DFT results

## barium platinate [C2/m, #12]
r²SCAN results
gap slope with pressure: 8.4 meV/GPa
calculated gap slope with log volume: -0.66 eV
calculated least direct gap slope with log volume: -1.38 eV
hydrostatic bulk modulus: 77.9 GPa

## Sr2C3 [Fdd2]
r²SCAN results
gap slope with pressure: -5.3 meV/GPa
calculated gap slope with log volume: 0.30 eV
calculated least direct gap slope with log volume: -1.06 eV
hydrostatic bulk modulus: 56.6 GPa

## CdZn₂Se₃ [Cc, #9]
r2SCAN+rVV10 results
gap slope with pressure: 54.7 meV/GPa
calculated gap slope with log volume: -3.43 eV
calculated least direct gap slope with log volume: -3.43 eV
hydrostatic bulk modulus: 62.7 GPa

## T′-La2CuO4 [I4/mmm]
r²SCAN results
gap slope with pressure: 4.0 meV/GPa
calculated gap slope with log volume: -0.55 eV
calculated least direct gap slope with log volume: -0.05 eV
log moment slope with log volume: 0.12
hydrostatic bulk modulus: 138 GPa
experimental value: La2CuO4 (orthorhombic, Cmce): bulk modulus 112.5 GPa (single crystal, 297 K, from single-crystal elastic constants, resonant ultrasound)

## MgGa2Se4 [R-3m]
r2SCAN+rVV10 results
gap slope with pressure: 52.6 meV/GPa
calculated gap slope with log volume: -1.81 eV
calculated least direct gap slope with log volume: -1.81 eV
hydrostatic bulk modulus: 34.4 GPa

## C₁₂H₁₆N₄Na [C2/c, #15]
r2SCAN+rVV10 results
gap slope with pressure: -26.5 meV/GPa
calculated gap slope with log volume: 0.28 eV
calculated least direct gap slope with log volume: 0.35 eV
hydrostatic bulk modulus: 10.7 GPa

## SrCa₃IrO₆ [C2, #5]
r²SCAN results
gap slope with pressure: -13.3 meV/GPa
calculated gap slope with log volume: 1.52 eV
calculated least direct gap slope with log volume: 1.17 eV
log moment slope with log volume: 0.30
hydrostatic bulk modulus: 115 GPa

## K₂WOCl₅ [I4mm, #107]
r2SCAN+U+rVV10 results
gap slope with pressure: -38.5 meV/GPa
calculated gap slope with log volume: 0.72 eV
calculated least direct gap slope with log volume: 0.72 eV
log moment slope with log volume: 0.09
hydrostatic bulk modulus: 18.7 GPa

## Zn₂V₃O₈ [R3̄m, #166]
r2SCAN+U results
gap slope with pressure: -3.8 meV/GPa
calculated gap slope with log volume: 0.60 eV
calculated least direct gap slope with log volume: 0.97 eV
log moment slope with log volume: 0.37
hydrostatic bulk modulus: 158 GPa

## Ni₂PtF₈ [C2/m, #12]
r2SCAN+U results
gap slope with pressure: 4.8 meV/GPa
calculated gap slope with log volume: -0.41 eV
calculated least direct gap slope with log volume: -0.41 eV
log moment slope with log volume: 0.01
hydrostatic bulk modulus: 84.9 GPa

## Tb₇MnI₁₂ [R3̄, #148]
r2SCAN+rVV10 results
remark: 4f levels left out; 4f moments left out
gap slope with pressure: -98.3 meV/GPa
calculated gap slope with log volume: 2.16 eV
calculated least direct gap slope with log volume: 2.23 eV
log moment slope with log volume: 0.31
hydrostatic bulk modulus: 22.0 GPa

## LaIrF₆ [Fm3̄m, #225]
r²SCAN results
gap slope with pressure: 39.2 meV/GPa
calculated gap slope with log volume: -3.32 eV
calculated least direct gap slope with log volume: -3.36 eV
hydrostatic bulk modulus: 84.7 GPa

## palladium difluoride [P2₁/c, #14]
r2SCAN+rVV10 results
gap slope with pressure: -10.5 meV/GPa
calculated gap slope with log volume: 0.29 eV
calculated least direct gap slope with log volume: -0.30 eV
hydrostatic bulk modulus: 27.8 GPa

## K₂AuBi [Cmcm, #63]
r2SCAN+rVV10 results
gap slope with pressure: 7.8 meV/GPa
calculated gap slope with log volume: -0.14 eV
calculated least direct gap slope with log volume: -0.04 eV
hydrostatic bulk modulus: 17.7 GPa

## Ba₈Cr₃N₈ [C2/m, #12]
r²SCAN results
gap slope with pressure: -0.6 meV/GPa
calculated gap slope with log volume: 0.03 eV
calculated least direct gap slope with log volume: 0.69 eV
log moment slope with log volume: 0.96
hydrostatic bulk modulus: 46.4 GPa

## cubic perovskite strontium metasilicate
r²SCAN results
gap slope with pressure: 67.6 meV/GPa
calculated gap slope with log volume: -15.5 eV
calculated least direct gap slope with log volume: -15.3 eV
hydrostatic bulk modulus: 229 GPa
experimental value: bulk modulus 211 GPa (diamond-anvil cell P-V data)

## Ba₅Fe₄S₁₁ [Pmn2₁, #31]
r2SCAN+rVV10 results
gap slope with pressure: -45.4 meV/GPa
calculated gap slope with log volume: 1.84 eV
calculated least direct gap slope with log volume: 1.84 eV
log moment slope with log volume: 0.17
hydrostatic bulk modulus: 40.5 GPa

## W₂MoTe₂Se₄ [P6̄m2, #187]
r2SCAN+rVV10 results
gap slope with pressure: 15.7 meV/GPa
calculated gap slope with log volume: -0.52 eV
calculated least direct gap slope with log volume: -1.63 eV
hydrostatic bulk modulus: 33.5 GPa

## La₄Co₃FeO₁₂ [P1̄, #2]
r2SCAN+U results
gap slope with pressure: -3.5 meV/GPa
calculated gap slope with log volume: 0.63 eV
log moment slope with log volume: 0.66
hydrostatic bulk modulus: 179 GPa

## AlSiP [R3m, #160]
r²SCAN results
gap slope with pressure: -10.6 meV/GPa
calculated gap slope with log volume: 0.96 eV
calculated least direct gap slope with log volume: -3.43 eV
hydrostatic bulk modulus: 90.6 GPa

## CaMg₃GeN₄ [I4₁/a, #88]
r²SCAN results
gap slope with pressure: 44.0 meV/GPa
calculated gap slope with log volume: -5.09 eV
calculated least direct gap slope with log volume: -5.21 eV
hydrostatic bulk modulus: 116 GPa

## Nd₂Mn₃Sb₄S₁₂ [P1̄, #2]
r²SCAN results
remark: 4f levels left out; 4f moments left out
gap slope with pressure: -109 meV/GPa
calculated gap slope with log volume: 4.52 eV
calculated least direct gap slope with log volume: 3.98 eV
log moment slope with log volume: 0.10
hydrostatic bulk modulus: 41.3 GPa

## YAlS₃ [Pnma, #62]
r²SCAN results
gap slope with pressure: 8.3 meV/GPa
calculated gap slope with log volume: -0.74 eV
calculated least direct gap slope with log volume: -1.63 eV
hydrostatic bulk modulus: 90.0 GPa

## SrAg₂HfF₈ [Pmmm, #47]
r²SCAN results
gap slope with pressure: -7.6 meV/GPa
calculated gap slope with log volume: 0.55 eV
calculated least direct gap slope with log volume: 0.63 eV
hydrostatic bulk modulus: 72.9 GPa